Simulation summary

F5OSn2 [C2/m], at 300 K / r²SCAN / lattice thermal conductivity κ_L of an individual 100 nm crystallite along the a axis: 1.3 W/(m K) / b-axis lattice thermal conductivity of a single 100 nm grain: 1.4 W/(m K) / c-axis lattice thermal conductivity of a single 100 nm grain: 1.0 W/(m K)
benjaminite (Ag3Bi7S12) / r²SCAN / elastic constant C11: 55.5 GPa / elastic constant C12: 29.0 GPa / elastic constant C13: 38.6 GPa / elastic constant C22: 85.3 GPa / elastic constant C23: 29.0 GPa / elastic constant C33: 86.2 GPa
Tl2SiS3 [P-1] / r2SCAN+rVV10 / rigidity modulus: 9.4 GPa / Young's modulus: 24.8 GPa / Poisson's ratio: 0.31 / calculated density: 5.71 g cm⁻³ / bulk modulus (K): 21.4 GPa / A_U: 3.2 [experiment: density = 5.57 g/cm³ (triclinic, calculated from lattice parameters, X-ray)]
Sc2MnCuSi4 [Amm2] / GGA-PBEsol / DOS within ~0.2 eV of E_F: 0.499 states/eV per atom
beta-zirconium [Im-3m], (310)-oriented surface, outermost layer Zr, subsurface Zr / r²SCAN / shift of the outer Zr atoms toward the vacuum, relative to the slab midplane: -0.32 Å
Ba2Au2SnAs [P-6m2] / r²SCAN / 5p orbital population per Ba atom (occupied states): 6.0 / band center ε_5p − E_F of occupied Ba states: -13.62 eV / 5d orbital population per Au atom (occupied states): 9.7 / band center ε_5d − E_F of occupied Au states: -4.51 eV / 5s orbital population per Sn atom (occupied states): 1.7 / band center ε_5s − E_F of occupied Sn states: -7.00 eV
KAlH4P4O14 [P-1] / r2SCAN+rVV10 / m_e*: 0.53 m_e
BiInSb2Se6 [Cm], two-dimensional structure, 2 layers / r2SCAN+D4 / cleavage energy: 0.26 J/m^2
vanadium(III) sulfide (V2S3) [P21/m] / r²SCAN / formation energy per atom: -1.22 eV/atom
C2InKO6 [R-3] / HSE / calculated band-gap energy: 5.40 eV
ordered InSb0.5As0.5 [P-4m2], (112)-oriented surface / r2SCAN+rVV10 / surface ionisation energy: 4.87 eV
La4O4S2Se [Amm2] / r²SCAN / spontaneous electric polarisation (P_s): 6.5 μC cm⁻² / switching energy barrier ΔE (upper limit): 34.7 meV/atom / upper bound on the polar well depth: 15.6 meV/atom / ideal polarisation reversal field (upper limit): 195 MV/cm / energy difference ΔE (non-polar reference minus polar structure): 15.6 meV/atom
BaRh2GaAs [I4mm], Bi substituting for As, 1 in 5 / optPBE-vdW (remark: doubtful: it includes the strain energy of another functional's geometry) / substitution energy: 1.29 eV
bismuth copper oxyselenide (BiCuOSe) [P4/nmm] / r2SCAN+SOC (remark: The undoped crystal's own electrons and holes change the coefficient by 10 μV/K or more up to 10¹⁸ per cm³ at 300 K, up to 10²⁰ at 600 K and up to 10²⁰ at 900 K, and the second set's often at heavier doping and lower temperature too. Those values, of which some even have their sign reversed, hang on the gap, and on giving electrons and holes the same relaxation time. r2SCAN usually makes a gap too narrow. HSE06 gives these bands a gap of 0.72 eV) / intrinsic Seebeck coefficient along the a axis at 300 K: -173 μV/K / intrinsic Seebeck coefficient along the a axis at 600 K: -124 μV/K / intrinsic Seebeck coefficient along the a axis at 900 K: -119 μV/K / Seebeck tensor component S_cc at 300 K without doping: -171 μV/K / Seebeck tensor component S_cc at 600 K without doping: -42 μV/K
Ca2GaGeP [P21/m] / r2SCAN+rVV10 / average atomic basin volume of calcium from Bader analysis: 15.0 Å^3 / average atomic basin volume of gallium from Bader analysis: 22.3 Å^3 / average atomic basin volume of germanium from Bader analysis: 38.0 Å^3 / average atomic basin volume of phosphorus from Bader analysis: 32.7 Å^3
indium disilicate (In2Si2O7) [C2/m], V_In defect / r2SCAN with HSE06 band edges / (2-/3-) CTL above the VBM: 3.10 eV / (2-/3-) CTL below the CBM: 1.61 eV
PdTbTl [P-62m] / r²SCAN / formation energy per atom: -0.74 eV/atom
BaIn2Mg [R-3m] / r²SCAN / lightness (L*): 77 / color coordinate a*: 4 / CIELAB b* (+ yellow, − blue): -7 / CIELAB chroma C*: 8
Cs2HgO2 [I4/mmm] / r2SCAN+rVV10 / rigidity modulus: 10.0 GPa / Young's modulus: 26.8 GPa / Poisson's ratio: 0.34 / calculated density: 6.04 g cm⁻³ / bulk modulus (K): 27.2 GPa / A_U: 1.2
BeCd3Te4 [I-42m] / r2SCAN+rVV10 / m_n* parallel to the (001) plane: 0.13 m_e / m_e*[001]: 0.15 m_e
Cu3HfO4 [C2/m], gap: HSE06, wavelength: 193, period: 100, width: 30, height: 150 / Meep, on r2SCAN with the gap of HSE06 / wire-grid extinction ratio (ER) at λ = 193 nm: 25.9 dB / wire grid polarizer transmission (193 nm): 29 %
AlCa4In2 [R-3m] / r²SCAN / lightness (L*): 82 / color coordinate a*: -2 / CIELAB b* (+ yellow, − blue): 4 / CIELAB chroma C*: 5
In12P10S3 [Cc] / r2SCAN+rVV10 / magnetic moment per atom: 0.00 Bohr magnetons per atom
C14H18N6 [P-1] / r2SCAN+rVV10 / mean atomic volume: 8.0 Å^3/atom [experiment: volume = 8.11 Å³/atom (294 K, diffraction)]
BiSi15Ti48 [P-6m2] / r²SCAN / calculated density: 4.86 g cm⁻³ / energy above the convex hull of competing phases: 68 meV/atom / crystal binding energy relative to isolated atoms: 5.08 eV/atom / density of states at the Fermi level: 0.81 per eV per atom
AuCuGe2Y2 [P3m1] / r²SCAN / bulk modulus: 96 GPa
Mo2S2SeTe, sheet, +1.6% biaxial strain in its plane / GGA-PBEsol / m_e*: 0.51 m_e
AsN6Sb [R3] / HSE / formation energy per atom: 1.20 eV/atom
AmI6Rb [P-1] / r2SCAN+rVV10 / nearest-neighbour I–I distance: 2.92 Å / distance between the nearest americium and iodine atoms: 3.03 Å / distance between the nearest rubidium and iodine atoms: 3.68 Å
CaCr2Cu3O12Sb2 [Pn-3] / r2SCAN+U / calculated E_g (direct): 1.51 eV / bandgap calculated with spin–orbit coupling (SOC): 1.44 eV
Pt5RhTi6 [C2/m] / r²SCAN / rigidity modulus: 93.0 GPa / Young's modulus: 243 GPa / Poisson's ratio: 0.31 / calculated density: 12.4 g cm⁻³ / bulk modulus (K): 209 GPa / A_U: 0.83
ordered In0.875Al0.125P [F-43m], CB electrons / HSE06+SOC / maximum S²σ/τ at 600 K for abs(S) ≥ 100 μV/K: 3.5 ×10¹⁰ W/(m K² s)